DFT results

PBEsol predicts that V2GeC (P63/mmc) has an isotropic modulus of rigidity of 112 GPa, a Young's modulus of a randomly oriented polycrystal of 282 GPa, a Poisson's ratio (polycrystalline average) of 0.264, an elastic stiffness coefficient c11 of 316 GPa, an elastic stiffness coefficient c12 of 131 GPa and an elastic stiffness coefficient c13 of 148 GPa.
RPBE predicts that cubic zirconium tungstate (P2_13, No. 198) has an isotropic modulus of rigidity of 30.4 GPa, a Young's modulus of a randomly oriented polycrystal of 80.3 GPa, a Poisson's ratio (polycrystalline average) of 0.321, an elastic stiffness coefficient c11 of 121 GPa, an elastic stiffness coefficient c12 of 52.0 GPa and an elastic stiffness coefficient c13 of 52.0 GPa. In the lab, it shows a C11 of 128.4 GPa (alpha, cubic, 300 K, resonant ultrasound) and a C12 of 75.5 GPa (0 K, resonant ultrasound).